Simulation summary

At the r2SCAN+rVV10 level, CdMnIn$_4$Se$_8$ (space group P-4, no. 81) shows a largest spin moment within a sphere of 4.29 μB.

At the r²SCAN level, Cr2P3 (space group C2/m) shows a largest spin moment within a sphere of 2.25 μB.

At the r²SCAN level, Hf$_3$MnRu$_2$ (space group P4/mmm, no. 123) shows a largest spin moment within a sphere of 2.70 μB.

According to r2SCAN+U, Rb$_2$CoPdO$_4$ (space group Amm2, no. 38) has a largest spin moment within a sphere of 2.01 μB.

According to r²SCAN, W$_6$Mn$_7$ (space group R-3m, no. 166) has a largest spin moment within a sphere of 2.64 μB.

At the r²SCAN level, Ba$_5$MgIn$_2$ (space group I4/mcm, no. 140) shows a largest spin moment within a sphere of 0.13 μB.

At the r2SCAN+U level, Ni$_2$Rh$_3$O$_8$ (space group C2/m, no. 12) shows a largest spin moment within a sphere of 1.63 μB.

At the r2SCAN+U level, TiNbO4 (space group C2/m) shows a largest spin moment within a sphere of 0.62 μB.

At the r²SCAN level, FeRh$_5$Zn$_2$ (space group I4/mmm, no. 139) shows a largest spin moment within a sphere of 3.40 μB.

At the r2SCAN+U+rVV10 level, Cd3CoCl8 (space group R-3m) shows a largest spin moment within a sphere of 2.69 μB.

At the r²SCAN level, Sr$_2$MgPaS$_5$ (space group Cmc2$_1$, no. 36) shows a largest spin moment within a sphere of 0.92 μB.

At the r²SCAN level, La2FeGe3 (space group Fmmm) shows a largest spin moment within a sphere of 2.54 μB.

At the r²SCAN level, MnRuIr$_4$ (space group Pmmm, no. 47) shows a largest spin moment within a sphere of 3.39 μB.

According to r²SCAN, CoIr$_3$ (space group Pm-3m, no. 221) has a largest spin moment within a sphere of 2.04 μB.

At the r²SCAN level, YbMn2Ge2 (space group I4/mmm) shows a largest spin moment within a sphere of 3.57 μB. Experiment gives YbMn2Ge2 (I4/mmm) an ordered moment of 3.03 μB (powder, for Mn, 10 K, neutron diffraction).

At the r²SCAN level, Cr$_6$CN (space group P-1, no. 2) shows a largest spin moment within a sphere of 2.19 μB.

At the r²SCAN level, Sc2MnGa3 (space group Fmmm) shows a largest spin moment within a sphere of 3.59 μB.

According to r²SCAN, ScZrMn$_4$ (space group F-43m, no. 216) has a largest spin moment within a sphere of 3.21 μB, a mean spin splitting in the top 1 eV of filled states of 0.176 eV, a mean spin splitting in the bottom 1 eV of empty states of 0.12 eV, a largest spin polarisation of a current of 30 % and a best other order less best altermagnet of 6.7 meV per magnetic atom.

According to r2SCAN+U+rVV10, Cs3Cr2Br9 (space group P63/mmc) has a largest spin moment within a sphere of 2.87 μB and a best other order less best altermagnet of -3.6 meV per magnetic atom.

At the r²SCAN level, Ti2PdCu2Zn2 (space group R-3m) shows a largest spin moment within a sphere of 0.57 μB.

According to r²SCAN, monoclinic Gd$_2$WO$_6$ has a largest spin moment within a sphere of 6.85 μB and a best other order less best altermagnet of -0.3 meV per magnetic atom.

According to r2SCAN+U, CaMgNp$_2$O$_8$ (space group Cmmm, no. 65) has a largest spin moment within a sphere of 0.95 μB.

According to r²SCAN, FeCu$_3$ (space group P4/mmm, no. 123) has a largest spin moment within a sphere of 2.95 μB.

At the r²SCAN level, ScTi$_2$ (space group Cmcm, no. 63) shows a largest spin moment within a sphere of 0.95 μB.

At the r2SCAN+U+rVV10 level, ScCrBr$_6$ (space group P-31c, no. 163) shows a largest spin moment within a sphere of 2.91 μB.

At the r²SCAN level, WNi$_{14}$Ge (space group P4/mmm, no. 123) shows a largest spin moment within a sphere of 0.95 μB.

According to r²SCAN, Sc$_8$Hf (space group I4/mmm, no. 139) has a largest spin moment within a sphere of 0.43 μB.

At the r2SCAN+U+rVV10 level, Rb$_2$TlTiI$_6$ (space group P-1, no. 2) shows a largest spin moment within a sphere of 0.96 μB.

At the r2SCAN+U level, CuSbAsO6 (space group C2/c) shows a largest spin moment within a sphere of 0.76 μB and a best other order less best altermagnet of -0.6 meV per magnetic atom.

According to r2SCAN+U, TiV$_2$MoO$_6$ (space group R3, no. 146) has a largest spin moment within a sphere of 2.02 μB.

At the r2SCAN+rVV10 level, VS$_2$Br$_2$ (space group P-1, no. 2) shows a largest spin moment within a sphere of 1.07 μB.

At the r²SCAN level, FeCo$_3$Si$_4$ (space group R3, no. 146) shows a largest spin moment within a sphere of 0.98 μB.